First-principles data

formula  space group  case  method  remark  result  experiment
BaMgAg<sub>2</sub>Ga  Imm2, orthorhombic  -  PET-MAD-S 1.6 (machine-learned potential)  doubtful: it relaxed to a cell whose proportions differ from the given one's by over 8%  volume 24.7 Å³/atom  -
In<sub>4</sub>PAsSb<sub>2</sub>  I-4, tetragonal  -  DFT-r2SCAN  -  softest optical mode frequency at q = 0 (negative if unstable) 48.31 1/cm; directionally averaged lattice thermal conductivity κ<sub>L</sub> at 300 K 12.88 W/m·K; phonon thermal conductivity κ<sub>ph</sub> in the plane normal to c at 300 K 12.95 W/m·K; κ<sub>L</sub>,c(300 K) 12.74 W/m·K; Tr(κ<sub>L</sub>)/3 at 300 K with zero isotopic mass variance 12.91 W/m·K  -
La2Fe12Si7  P-6  -  DFT-r2SCAN  -  Fe–Si nearest-neighbor distance 2.30 Å; La–Fe nearest-neighbor distance 2.93 Å; La–Si nearest-neighbor distance 3.03 Å  -
Cd<sub>2</sub>Si<sub>2</sub>As<sub>3</sub>P  C2, monoclinic  -  DFT-HSE06  -  a-axis lattice thermal conductivity at 300 K (BTE, HSE06) 8.43 W/m·K; bb component of the lattice thermal conductivity tensor at 300 K (BTE with HSE06 force constants) 9.10 W/m·K; BTE-predicted c-direction phonon thermal conductivity κ<sub>ph</sub> at 300 K in HSE06 9.80 W/m·K; phonon mean free path at 50% cumulative lattice thermal conductivity at 300 K (BTE, HSE06) 320.9 nm; direction-averaged LTC in the isotopically pure limit at 300 K (phonon BTE at the HSE06 level) 9.32 W/m·K; four-phonon scattering fraction for heat-carrying phonons at 300 K (BTE, HSE06) 13.2 %  -
tetragonal TlInTe<sub>2</sub>  -  3 GPa  DFT-r2SCAN  -  lattice parameter a 8.320 Å; c-axis lattice parameter 7.123 Å; crystal density 7.737 g/cc; avg. NN distance r<sub>NN</sub> 2.987 Å; minimum distance from In to its nearest neighbors 2.807 Å; maximum distance from In to its first-shell neighbors 2.807 Å  TlInTe2 (I4/mcm) at ambient pressure: a = 8.478, c = 7.186 Å (diffraction)
PtPd  P-6m2, hexagonal  -  HSE12  -  theoretical E<sub>g</sub> 0.00 eV  -
KNa<sub>2</sub>AgO<sub>2</sub>  Pnnm, orthorhombic  wavelength: 248, thickness: 2000, diameter: 50, bias: 3, gap: HSE06, bands: semilocal  HSE06, with r²SCAN's spin-orbit correction  -  theoretical photodiode band gap 3.15 eV  -
Y<sub>2</sub>Ir<sub>2</sub>Ga  Immm, orthorhombic  -  DFT-r2SCAN  -  Ir–Ga nearest-neighbor distance 2.56 Å; Y–Ir nearest-neighbor distance 2.95 Å  -
Sr<sub>2</sub>NpHfS<sub>6</sub>  P2<sub>1</sub>/c, monoclinic  -  DFT-r2SCAN  -  absolute value of the spin moment μ<sub>S</sub> at the Np site (SOC included) 2.76 Bohr magnetons  -
TlBeCrTe<sub>3</sub>  P2<sub>1</sub>/m, monoclinic  -  r²SCAN+rVV10  -  formation enthalpy -0.38 eV atom⁻¹  -
AgZn<sub>2</sub>GaS<sub>4</sub>  I-42m, tetragonal  -  DFT-r2SCAN  -  square root of the per-axis mean-square displacement (MSD) of Ag at 298 K 0.143 Å; square root of the per-axis mean-square displacement (MSD) of Zn at 298 K 0.110 Å; square root of the per-axis mean-square displacement (MSD) of Ga at 298 K 0.094 Å; square root of the per-axis mean-square displacement (MSD) of S at 298 K 0.097 Å  -
Ti<sub>3</sub>Mo<sub>2</sub>Ga  P4/mmm, tetragonal  -  DFT-r2SCAN  -  bulk modulus K 157 GPa  -
TiN(001)/HfO<sub>2</sub>(111) (baddeleyite structure)  -  -  r²SCAN+rVV10  -  interface spacing 1.95 Å  -
CaNi<sub>2</sub>Si<sub>2</sub>  I4/mmm, tetragonal  -  DFT-r2SCAN  -  volume 15.1 Å³/atom  -
Fm-3m Au(111) on a P-3m1 CaI<sub>2</sub>(0001) substrate  -  -  r²SCAN+rVV10  -  minimum atom–atom distance between film and substrate 3.36 Å; interface dipole potential step ΔV 0.88 eV  -
Zr<sub>2</sub>VAuN  P4/mmm, tetragonal  -  DFT-r2SCAN  -  net magnetization 0.00 μB per atom  -